DFT results

r2SCAN+rVV10 run on P63/mmc Ti(10-11) on Pmc21 AlGaN2(010) [wurtzite (10-10)] (remark: this method failed a lab check: work of separation) finished: work of interfacial separation = 3.69 J m-2
r²SCAN run on Ti2Pd on top of SiGe(110) finished: interfacial energy γ = 0.03 J m-2
r2SCAN+rVV10 run on Bi4OTe3IF3 (Cm) finished: theoretical band gap = 0.7 eV
PBEsol run on MoAu4 (I4/m) finished: near-Fermi-level density of states (DOS, window half-width ≈ 0.2 eV) = 1.122 states/eV per atom
r²SCAN run on Mn6SiB2 (Immm) finished: maximum spin moment within an atomic sphere = 2.95 μB, altermagnetic stabilisation energy, min E_other − min EAM = -62 meV per magnetic atom
PBEsol run on KHSe (P21/m) finished: S-wave velocity of the polycrystalline material = 1.492 km s⁻¹, Debye temperature derived from elastic moduli = 170.8 K
r2SCAN+rVV10 and r2SCAN run on wurtzite CdTe (P63mc) (remark: signs depend on the cell's orientation) finished: e15 component of the piezoelectric stress tensor = -0.08 C/m2, e31 component of the piezoelectric stress tensor = -0.09 C/m2, e33 component of the piezoelectric stress tensor = 0.12 C/m2
r²SCAN run on MgPd8Cu2 (C2/m) finished: first-neighbor distance r(Pd–Cu) = 2.64 Å, shortest Pd–Pd bond length = 2.68 Å, first-neighbor distance r(Mg–Pd) = 2.72 Å
r2SCAN with HSE06 band edges run on Zr on top of AlGaN2(10-10) (remark: this method failed its lab check) finished: ΦBn = 1.73 eV, ΦBp = 2.46 eV
LDA run on YAsO3 (R3m) finished: wavenumber of the lowest-lying optical phonon at the Brillouin zone centre (negative if imaginary) = 129.7 cm-1, one-third of the trace of the high-frequency dielectric tensor = 3.545, static refractive index n(0) averaged over directions = 1.883, double refraction (ne − no) = -0.088
PET-OMat-S (machine-learned potential) run on TiFe5B2 (Immm) finished: formation energy from the elements = -0.3 eV/atom
PBEsol run on Cr5Sn (P-3m1) finished: maximum local magnetic moment = 1.32 μB, spontaneous magnetization = 0.29 T, magnitude of the spin polarisation P at the Fermi energy = 61 %
r²SCAN run on (0001)-oriented CsCu3O2 surface (P-3m1) finished: surface energy = 0.3 J m-2
r2SCAN+U run on VP4O12 (C2/m) finished: E_above_hull = 38 meV per atom, calculated density = 2.27 g/cm^3
HSE06 run on NaInTe2 (I4/mcm) finished: theoretical band gap = 1.4 eV
HSE06 run on I-42d CdSnP2(101) on I-42d CdGeAs2(101), fit 2 (remark: not checked against measurements) finished: valence band offset ΔEv (positive if lower in CdGeAs2) = -0.44 eV, conduction band offset ΔEc (positive if lower in CdGeAs2) = 0.31 eV
optB86b-vdW run on C18H16N4O2 (P-1), 2 GPa finished: theoretical band gap = 1.5 eV
r2SCAN+U run on (10-11)-oriented Sr3NiPtO6 surface (R-3c), top layer Sr, then O, from the bulk band edges finished: CBM depth below vacuum = 1.0 eV
MS0 run on BaSrMg4Cu4 (Cmmm) finished: volume per atom = 23 Å³ per atom
r²SCAN run on hexagonal magnesium boron nitride finished: average QTAIM atomic volume of Mg = 5.4 Å³, average QTAIM atomic volume of B = 3.2 Å³, average QTAIM atomic volume of N = 22.4 Å³
r2SCAN+rVV10 with HSE06 band edges run on BiSb3Se6 (P21/m), tellurium replacing antimony, Wyckoff 2e, fractional coordinates (0.35, 0.25, 0.93), defect formation energy minimized over allowed chemical potentials finished: midgap formation energy = 0.31 eV
Hartree-Fock run on CsCd2BO3BrCl (R3) finished: modulus of rigidity (Hill average) = 9.72 GPa, VRH-averaged elastic modulus E = 25.93 GPa, elastic tensor component C11 = 58.97 GPa, elastic tensor component C12 = 21.05 GPa, elastic tensor component C13 = 16.19 GPa
r²SCAN run on La3Cu4Ga7 (C2/m) finished: lightness in the CIE L*a*b* color space = 81, a* = 0.00, CIELAB yellow-blue coordinate b* = 3, colour coordinate C* (CIELAB) = 3
r2SCAN+rVV10 with HSE06 band edges run on GaAl3Sb4 (P-43m), native aluminum interstitial (remark: further charges may be stable) finished: (1+/0) defect level above the top of the valence band = 1.11 eV, (1+/0) defect level below the bottom of the conduction band = 0.01 eV
PBEsol run on In2BiSe (P4/mmm) finished: wavenumber of the lowest-lying optical phonon at the Brillouin zone centre (negative if imaginary) = -28.91 cm-1
Boltzmann equation in r2SCAN run on CsRbZrTe3 (P21/c), temperature: 300 finished: lattice thermal conductivity (κxx + κyy + κzz)/3 at 300 K in r2SCAN = 0.42 W m-1 K-1, smallest principal value of the lattice thermal conductivity tensor at 300 K from the Boltzmann transport equation with r²SCAN = 0.24 W m-1 K-1, ratio of largest to smallest principal lattice thermal conductivity at 300 K from the phonon Boltzmann equation at the r²SCAN level = 3.25, r2SCAN Boltzmann-equation mean phonon linewidth relative to frequency at 300 K = 6.19 %, wave-like tunneling fraction of the lattice thermal conductivity at 300 K from the Boltzmann transport equation with r2SCAN = 28.96 %
r²SCAN run on Nb2Cr3Ru (P63/mmc) (remark: metallic, and in good metals electrons carry most of the heat) finished: ratio of bulk to shear moduli (K/G) = 2.21, longitudinal acoustic velocity = 5.53 km s⁻¹, vt = 2.94 km s⁻¹, mean sound velocity vm = 3.29 km s⁻¹, θ_Debye = 401 K, theoretical minimum κL = 1.1 W m-1 K-1
r²SCAN run on (20-21)-oriented CaNi2Zn3 surface (P6/mmm), non-spin-polarized finished: surface energy = 1.4 J m-2
r2SCAN+rVV10 run on film of cubic RuAl(110) on Pu2C3-type Y2C3(110) finished: work of interfacial separation = 2.82 J m-2, shortest film–substrate distance = 1.90 Å, CPD = 1.87 eV
r2SCAN+rVV10 run on Sr6Sn2NSe (Fm-3m) finished: reflectance at 450 nm = 35 %, reflectance at 550 nm = 37 %, reflectance at 633 nm = 32 %, reflectance at 650 nm = 32 %
r²SCAN run on Ruddlesden-Popper SrSm2Al2O7 finished: bulk modulus B0 = 189 GPa [lab value: bulk modulus 159.8 GPa (polycrystal, sound velocity)]
r²SCAN run on FeCoGe4 (Cmmm) finished: bulk modulus B0 = 118 GPa